RbNa2Np2O7 (I4/mmm) was studied in r2SCAN shifted to the HSE06 gap, where its refractive index perpendicular to the c axis at 589 nm equals 2.09 and its refractive index for 589 nm light polarised parallel to the c-axis equals 2.00.
Within r²SCAN, Mg₈Rh₂Pt (C2/m) is found to have a Drude plasma frequency of 4.83 eV, a v_F,rms of 6.98 ×10⁵ m/s, a λ × ρ_0 of 15.3 ×10⁻¹⁶ Ω m², a plasma frequency along the direction where it is lowest of 4.60 eV, a maximum plasma frequency of 4.97 eV and a product of bulk resistivity and mean free path (ρ_0λ) along the optimal axis of 14.7 ×10⁻¹⁶ Ω m².
Within r2SCAN+rVV10, InSe (0001) [P6₃/mmc] with an orthorhombic PtSi (101) overlayer (remark: this method failed a lab check: work of separation) is found to have a work of separation (WoS) of 0.432 J/m^2.
Ti(Ta) in Sr₂CoTaO₆ (Fm-3m) was studied in r2SCAN with HSE06 band edges (remark: further charges may be stable), where its ZPL energy for electron capture by the 0 charge state equals 3.40 eV, its Franck–Condon shift for electron capture at charge 0 equals 0.49 eV, its mean phonon energy ħω for electron capture at q = 0 equals 79 meV, its lower bound on the HR factor for electron capture at charge 0 equals 6.1, its classical ΔE_b for nonradiative electron capture at charge 0 equals 4.38 eV and its PL peak position for radiative electron capture by the 0 charge state equals 2.92 eV.
ZnPuF₆·3H₂O (C2/c) was studied in r2SCAN shifted to the HSE06 gap, where its real part of the refractive index at 589 nm with the electric field 3° off the b axis equals 1.56, its refractive index at 589 nm at 29° to the c axis equals 1.57 and its principal refractive index at 589 nm (31° from a) equals 1.60.
TaFe2Ni (P4/mmm) (at 2.5 GPa) was studied in GGA-PBEsol, where its frequency of the lowest Γ-point optical mode (negative values denote imaginary frequencies) equals 169.2 1/cm.
Within r²SCAN, Sr₃CdRhO₆ (R-3c) is found to have an EFG tensor eigenvalue V_zz for Sr of -4.26 ×10²¹ V/m², an electric field gradient asymmetry η at the strontium nucleus of 0.59, a magnitude of C_Q(Sr) of 31.4 MHz, a highest ν_NQR(Sr) of 5.09 MHz, an EFG tensor eigenvalue V_zz for Cd of -10.2 ×10²¹ V/m² and an electric field gradient asymmetry η at the cadmium nucleus of 0.17.
Within r2SCAN+rVV10, Fm-3m Rh(110) on P3121 Te(10-10) (remark: this method failed a lab check: work of separation) is found to have a work of separation (WoS) of 2.90 J/m^2.
Zr₂Ni₆Ge (P-3m1) was studied in r²SCAN, where its E_form equals -0.4 eV per atom.
Within r2SCAN with spin–orbit coupling, electrons as charge carriers in Ba₃(BO₃)₂ (barium orthoborate) (R-3c) is found to have a maximum power factor divided by relaxation time at room temperature with a Seebeck coefficient magnitude of at least 100 μV/K of 20 ×10¹⁰ W/(m K² s).
Within r²SCAN, a (100)-oriented LiZrSe₂ surface (I4₁/amd) is found to have an electron work function of 3.5 eV.
Within r²SCAN, La2AgAl2 (C2/m) is found to have a width of the hyperbolic frequency range of 0.00 eV and a mean imaginary dielectric constant ε₂ due to interband transitions at wavelengths of 800 to 2500 nm of 38.
C₁₄H₂₂Cl₄N₄ (P-1) was studied in r2SCAN+rVV10, where its average Bader charge of C equals 0.23 e, its average Bader charge of H equals 0.22 e, its average Bader charge of N equals -1.25 e and its average Bader charge of Cl equals -0.77 e.
TlScCl2F4 (C2/m) was studied in LDA (remark: doubtful: it includes the strain energy of another functional's geometry), where its E_form equals -2.6 eV per atom.
BiGe₂Te₄ (Cmcm) was studied in r2SCAN+rVV10, where its EFG tensor eigenvalue V_zz for Bi equals 11.0 ×10²¹ V/m², its electric field gradient asymmetry η at the bismuth nucleus equals 0.07, its magnitude of C_Q(Bi) equals 112 MHz, its highest ν_NQR(Bi) equals 18.7 MHz, its EFG tensor eigenvalue V_zz for Ge equals -3.28 ×10²¹ V/m² and its electric field gradient asymmetry η at the germanium nucleus equals 0.13.
CuHgZnGaTe4 (I-4) was studied in r²SCAN, where its shear modulus equals 22 GPa and its elastic modulus equals 58 GPa.
LaIrAl₅ (P4/mmm) was studied in GGA-PBEsol, where its frequency of the lowest Γ-point optical mode (negative values denote imaginary frequencies) equals 118.8 1/cm, its phonon contribution to the basal-plane electrical resistivity at room temperature equals 10.40 μΩ cm, its phonon contribution to the c-axis resistivity at room temperature equals 29.08 μΩ cm, its electron-phonon interaction constant lambda equals 0.243 and its electronic mean free path at room temperature equals 14.28 nm.
Mn on Ti's site in amorphous TiO2 (mean over sites) was studied in HSE (remark: this method missed its lab check; a learned potential made the glass), where its 0 → -1 charge transition level above the valence band top, atoms fixed in the relaxed structure of charge state 0 equals 3.46 eV, its 0 → -1 charge transition level below the conduction band bottom, atoms fixed in the relaxed structure of charge state 0 equals 0.78 eV, its -1 → 0 charge transition level above the valence band top, atoms fixed in the relaxed structure of charge state -1 equals 0.62 eV and its -1 → 0 charge transition level below the conduction band bottom, atoms fixed in the relaxed structure of charge state -1 equals 3.63 eV.
gamma-trilithium phosphate (+2% equibiaxial strain in (010)) was studied in AM05, where its calculated bandgap energy equals 5.9 eV. Experiment gives unstrained Li3PO4 (Pnma) an optical gap of 8.37 eV (single crystal, 78 K, optical absorption edge at K = 100 cm-1).
Within r2SCAN+U, NaNiAlF₆ (P4₂nm) is found to have a cell volume per atom of 11 Å³ per atom.
Within GGA-PBE, ErPt₂ Laves phase is found to have a lattice constant a of 7.658 Å. In experiments on it, a = 7.575 Å (diffraction).
Within r2SCAN+U, K₂UI₅ (Pnma) is found to have an E_form of -1.5 eV per atom.
Within r2SCAN+rVV10 with HSE06 band edges, R-3m Ba2NF(10-14) on Fd-3m Si(110), fit 2 is found to have a hole barrier from the film into the substrate of -0.204 eV and an electron barrier from the substrate into the film of 0.519 eV.
C₄H₄Br₂HgN₂ (C2/c) was studied in HSE06+D3(BJ), where its E_form equals -0.1 eV per atom.